Calculated properties

compound, space group, case, lab value, theory, remark, volume [Å³ per atom]
Ag9In13Sr4, "P-6m2, hexagonal", -, -, DFT-r2SCAN, -, 25
K2NiF4-type Ca2SiO4, I4/mmm, +1% biaxial strain in the (100) plane, unstrained Ca2SiO4 (P21/c): volume = 12.32 Å³/atom (diffraction), DFT-r2SCAN, -, 11
SrCa3Rh, Pm-3m, -, -, DFT (LDA), -, 33
Sb4O2S2TeSe, Cm, +1% uniaxial strain along [010], -, PET-OMat-S+D3(BJ) (machine-learned potential), -, 23
Na2BrCl, R-3m, -, -, DFT-r2SCAN, -, 24
C5Ta2Zr3, "R-3m, rhombohedral", -, -, DFT-r2SCAN, -, 12
AuPd3, "Cmmm, orthorhombic", -, -, r2SCAN-L, -, 16
FeMn3Ti4, "I4/mmm, tetragonal", "I4/mmm chemical order, 42% hetero-pairs", -, MACE-MPA-0 (machine-learned potential), -, 13
MoNbSeTe3, "P-6m2, hexagonal", -0.75% uniaxial deformation along [1-100], -, BEEF-vdW, -, 26
HfHg3Mn2, "P4/mmm, tetragonal", -, -, DFT-HSE06, -, 20
K3LaPu2Se6, "C2/m, monoclinic", -, -, r2SCAN+rVV10, -, 31
F6GeLi2, "P321, trigonal", -, volume = 10.48 Å³/atom (diffraction), DFT-r2SCAN, -, 10
Na2LaInF8, Pmmm, -, -, DFT-r2SCAN, -, 14
cubic Cl6K2Sn, -, ε_biax = +1% in the (001) plane, unstrained Cl6K2Sn (Fm-3m): volume = 27.64 Å³/atom (diffraction), PET-OMat-S (machine-learned potential), -, 30
hcp Sr, "P6_3/mmc, hexagonal", -, Sr (Fm-3m): volume = 56.32 Å³/atom (diffraction), PET-OMAD-S (machine-learned potential), -, 52
ClF5, "Cmc2_1, orthorhombic", -, -, HSE06+D3(BJ), -, 15
GaPdRuZn, "Pmmm, orthorhombic", -, -, DFT-r2SCAN, -, 14
CGeLaPd, "P4/nmm, tetragonal", -, -, rev-vdW-DF2, -, 18
AsCr2Ni9, "P-1, triclinic", -, -, DFT-r2SCAN, -, 11
MgS, P42/mnm, -, MgS (Fm-3m): volume = 17.61 Å³/atom (diffraction), optB88-vdW, -, 24
ordered Cs0.5K0.5TlSe2, "I422, tetragonal", "I422 chemical order, 33% hetero-pairs", -, DFT-HSE06, -, 33
Pd3Pt2Bi2, C2/m, -, -, DFT-r2SCAN, -, 19
hexagonal NiO3Sr, -, -3% uniaxial deformation along [1-100], -, DFT-PBEsol, -, 11
Al2As6GaIn3, "Cm, monoclinic", ε_biax = +1.2% in the (001) plane, -, DFT-r2SCAN, -, 26
Nb11V, "Cmmm, orthorhombic", -, -, DFT-r2SCAN, -, 18
Al2Ho, "Fd-3m, cubic", +2.4% uniaxial deformation along [001], -, PET-OMat-S (machine-learned potential), not the ground state, 20
1T-HfSe2, P-3m1, at 6 GPa, -, HSE06+D3(BJ), -, 21
Cu4Ti3, "I4/mmm, tetragonal", +1% uniaxial deformation along [001], unstrained Cu4Ti3 (I4/mmm): volume = 13.86 Å³/atom (diffraction), DFT-HSE06, -, 14
Pt3Sc5, "P4/ncc, tetragonal", -, -, DFT-r2SCAN, -, 20
ordered Al0.5Ga0.5NbO4, "Cm, monoclinic", -, -, DFT-PBEsol, -, 12
Ti4CrTc5, P4/mmm, -, -, DFT-r2SCAN, -, 14
FSe2Tl2V, "P2_1/m, monoclinic", -, -, DFT-r2SCAN, -, 23